Within r²SCAN+rVV10 with HSE06 band edges, cubic LaAlO3(100)/cubic BaO(100) is found to have a ΔE_v (LaAlO3 relative to BaO) of -0.56 eV and a ΔE_c (LaAlO3 relative to BaO) of 1.08 eV. TiIrCo4 in F-43m was studied in LDA, where its D(E) averaged from about 0.4 eV below to about 0.4 eV above E_F equals 1.292 states/eV per atom, its spin polarisation near the Fermi level equals -54.19 % and its highest spin magnetic moment among all atomic sites equals 1.521 Bohr magnetons. Within r2SCAN, PtCuAg2 in P4mm is found to have a resistivity × MFP, worst axis of 12.5 ×10⁻¹⁶ Ω m². Within r2SCAN, orthorhombic Ba2RhPtIn4 in Amm2, orthorhombic is found to have a minimum rhodium–indium bond distance d_min of 2.79 Å, a minimum platinum–indium bond distance d_min of 2.81 Å, a minimum barium–rhodium bond distance d_min of 3.06 Å and a minimum barium–platinum bond distance d_min of 3.16 Å. tetragonal Au2ZrSn in I4/mmm, tetragonal was studied in r2SCAN, where its average Au Bader charge equals -0.85 e, its average Zr Bader charge equals 1.64 e and its average Sn Bader charge equals 0.06 e. K2Na2SiO4 in C2/m was studied in LDA, where its computed smallest direct gap equals 0.599 eV. Within r²SCAN+D3(BJ), monoclinic C3BrN in P21/m, monoclinic (at 2 GPa) is found to have an atomic volume of 16.2 A^3/atom. Within SevenNet-l3i5 (machine-learned potential), GaAl3As3Sb in Cm (-1% biaxial strain in the (100) plane) (remark: without LO-TO splitting) is found to have a maximum zone-center phonon frequency (no LO-TO splitting) of 336 cm-1. Within r²SCAN+rVV10, rhombohedral Ca2CeN2 in R-3m, rhombohedral is found to have an abs. cross section per particle volume (small sphere in water, 400–700 nm) of 12 μm²/μm³ and an abs. cross section per particle volume (small sphere in water, 700–1350 nm) of 15 μm²/μm³. rhombohedral Sc4Rh2PtSn in R-3m, rhombohedral was studied in r2SCAN, where its minimum scandium–platinum bond distance d_min equals 2.73 Å, its minimum scandium–rhodium bond distance d_min equals 2.81 Å and its minimum scandium–tin bond distance d_min equals 2.93 Å. Within PBEsol, monoclinic ordered Ba0.2Sr0.4Ca0.4O in C2/m, monoclinic (remark: doubtful) is found to have a reciprocal of the direction-averaged inverse hole effective mass of 1.859 m_e. Within r2SCAN, rhombohedral Hf2Ta2Pb2C3 in R-3m, rhombohedral is found to have a crystal density of 12.94 g/cc, an energy above the lowest-energy combination of other phases of 134 meV per atom, a cohesive energy E_c of 6.93 eV atom⁻¹ and a DOS at the Fermi level of 0.50 per eV per atom. Within r²SCAN + spin-orbit coupling, hole-type charge carriers in monoclinic CsAuSe3 in C2/c, monoclinic (remark: The undoped crystal's own electrons and holes change the coefficient by 10 μV/K or more up to 10¹⁸ per cm³ at 900 K, and the second set's often at heavier doping and lower temperature too. Those values hang on the gap, and on giving electrons and holes the same relaxation time. r2SCAN usually makes a gap too narrow. HSE06 gives these bands a gap of 1.71 eV) is found to have a (S²σ/τ)_max at T = 300 K of 7.0 ×10¹⁰ W/(m K² s), a (S²σ/τ)_max at T = 600 K of 20 ×10¹⁰ W/(m K² s) and a (S²σ/τ)_max at T = 900 K of 29 ×10¹⁰ W/(m K² s). Within r2SCAN, monoclinic ScAg3Au in Cm, monoclinic is found to have a position of the reflectivity dip of 420 nm and a reflectivity at the dip of 46 %. Within r2SCAN, monoclinic Y3ScS6 in P21/m, monoclinic (at 600 K) is found to have a median free path of the heat carriers of 14 nm, a median group velocity of heat-carrying phonons of 2.9 km s⁻¹ and a τ_median of heat-conducting phonons of 4.8 ps. Within r2SCAN, tetragonal ZrTa2Nb3 in P4/mmm, tetragonal is found to have an average Zr Bader charge of 0.72 e, an average Ta Bader charge of -0.14 e and an average Nb Bader charge of -0.15 e. Within r2SCAN, Mn3Co in I4/mmm (remark: doubtful: it includes the strain energy of another functional's geometry) is found to have a ΔE_f of 0.46 eV atom⁻¹. Within PBE0, cubic Yb2CdS4 in Fd-3m, cubic is found to have a computed E_gap of 2.81 eV. In experiments on Yb2CdS4 (Fd-3m), the band gap is 2.5 eV (spinel). BTe in R-3m was studied in r²SCAN+rVV10, where its average B Bader charge equals 0.05 e and its average Te Bader charge equals -0.05 e. Within PBEsol, monoclinic Mn3AlTe6 in Pm, monoclinic is found to have a highest spin magnetic moment among all atomic sites of 3.435 Bohr magnetons. monoclinic Ba2Pd2Cu in C2/c, monoclinic was studied in r2SCAN, where its ΔE_f equals -0.42 eV atom⁻¹. triclinic C18H10Cl2O2S2 in P-1, triclinic (+0.75% uniaxial strain along [100]) was studied in PET-OMAD-S+D3(BJ) (machine-learned potential), where its atomic volume equals 10.6 A^3/atom. When unstrained C18H10Cl2O2S2 (P-1) is measured, the volume is 11.20 Å³/atom (130 K, diffraction). R-3m Bi(01-15) on C2/c MgGeO3(11-1), fit 3 was studied in r²SCAN+rVV10, where its minimum distance across the interface d_min equals 2.38 Å and its interface dipole barrier equals -2.05 eV. NaTa3O8 in P21/c was studied in r2SCAN, where its K_0 equals 127 GPa.